Simulation summary

Task: estimate the r2SCAN result for pseudobrookite Ga$_2$TiO$_5$.
Answer: E$_{form}$ -2.51 eV per atom

Q: What does r2SCAN give for Mg$_6$Cd$_2$Ga [P$\bar{6}$2m]?
A: The E$_{form}$ is -0.12 eV per atom.

Q: What does r²SCAN+rVV10 give for La$_4$O$_4$TeSe [Cmmm]?
A: The E$_{form}$ is -3.38 eV per atom.

Task: estimate the r²SCAN+rVV10 result for BaCu$_2$SnSeS$_3$ [P1].
Answer: E$_{form}$ -0.92 eV per atom

Task: estimate the r²SCAN+rVV10 result for Th$_4$GeSe$_2$S [P2/m].
Answer: E$_{form}$ -1.66 eV per atom

Q: What does r2SCAN give for ZnV$_4$S$_8$ [F$\bar{4}$3m]?
A: The E$_{form}$ is -1.14 eV per atom.

Task: estimate the PBEsol result for Pb3Si4C5 [P3m1].
Answer: E$_{form}$ 1.00 eV per atom

Q: What does r2SCAN give for VCu [P4/nmm]?
A: The E$_{form}$ is 0.07 eV per atom.

Task: estimate the r2SCAN result for MgZnZr2Bi2 [Imma].
Answer: E$_{form}$ -0.37 eV per atom

Task: estimate the r2SCAN result for WNi$_5$Rh$_6$ [C2/m].
Answer: E$_{form}$ -0.03 eV per atom

Task: estimate the LDA result for Cd4ZnS3Te2 [R3m].
Answer: E$_{form}$ -0.51 eV per atom

Q: What does r2SCAN give for SrPt(PO4)2 [C2/c]?
A: The E$_{form}$ is -2.21 eV per atom.

Task: estimate the r²SCAN+rVV10 result for Ag$_2$ZnSnSe$_2$S$_2$ [C2].
Answer: E$_{form}$ -0.43 eV per atom

Task: estimate the r2SCAN result for TiNbSbO$_6$ [P$\bar{1}$].
Answer: E$_{form}$ -2.65 eV per atom

Task: estimate the HSE06 result for TiPt$_4$ [R$\bar{3}$m].
Answer: E$_{form}$ -0.42 eV per atom

Q: What does RPA@r²SCAN give for TiRu$_4$NiAl$_2$ [R$\bar{3}$m]?
A: The E$_{form}$ is -0.50 eV per atom.

Q: What does r2SCAN give for CaGa2WTe6 [P-1]?
A: The E$_{form}$ is -0.56 eV per atom.

Q: What does AM05 give for BeAu$_2$ [I4/mmm]?
A: The E$_{form}$ is -0.18 eV per atom.

Task: estimate the r²SCAN+U result for Fe$_4$O$_5$F$_3$ [P1].
Answer: E$_{form}$ -1.87 eV per atom

Q: What does r2SCAN give for SrTa$_3$Au [P4/nmm]?
A: The E$_{form}$ is -0.01 eV per atom.

Task: estimate the r²SCAN+U result for TiWO$_5$ [I4].
Answer: E$_{form}$ -2.62 eV per atom

Q: What does PBEsol give for InGa2AsSb2 [Imm2]?
A: The E$_{form}$ is -0.15 eV per atom.

Task: estimate the r2SCAN result for RbBaSnNbO$_6$ [P6$_3$mc].
Answer: E$_{form}$ -2.52 eV per atom

Task: estimate the r²SCAN+rVV10 result for C7H8ClNO6 [P-1].
Answer: E$_{form}$ -0.32 eV per atom

Q: What does r2SCAN give for Ni6In2C [P4/mmm]?
A: The E$_{form}$ is -0.06 eV per atom.

Q: What does r²SCANh give for Be$_8$Cd$_8$Sn$_{16}$SbP$_{31}$ [P1]?
A: The E$_{form}$ is -0.21 eV per atom.

Task: estimate the r2SCAN result for LaScS$_2$ [R$\bar{3}$m].
Answer: E$_{form}$ -2.24 eV per atom

Task: estimate the r²SCAN+rVV10 result for C$_4$H$_8$AgNO$_3$S$_2$ [P2$_1$/c].
Answer: E$_{form}$ -0.20 eV per atom

Task: estimate the PBEsol result for InGaSbAs [Pm].
Answer: E$_{form}$ -0.13 eV per atom

Task: estimate the RPA@r²SCAN result for ScRu$_2$As$_2$ [I4/mmm].
Answer: E$_{form}$ -0.57 eV per atom

In the lab, Sc5Si3 (P63/mcm) shows a formation enthalpy of -719.1 kJ/mol, or -0.9316 eV/atom (solute-solvent drop calorimetry at 1473 K).
Q: What does r2SCAN give for Sc$_5$Si$_3$ [I4/mcm]?
A: The E$_{form}$ is -0.74 eV per atom.

Task: estimate the r2SCAN result for Y$_2$Nb$_3$Si$_4$ [P4$_1$2$_1$2].
Answer: E$_{form}$ -0.87 eV per atom